First-principles data

PBEsol run on LaZr35 (P-6m2) finished: theoretical band-gap energy = 0.00 eV
r2SCAN run on hexagonal intermetallic Hf2MnFe3 (P63/mmc) finished: theoretical band-gap energy = 0.00 eV
r2SCAN+rVV10 run on Bi4O7 (P-1) finished: theoretical band-gap energy = 1.49 eV; vs experiment: band gap = 1.89 eV (optical gap quoted from earlier work)
HSE06 run on orthorhombic Ba3H5I (Cmcm) finished: theoretical band-gap energy = 3.47 eV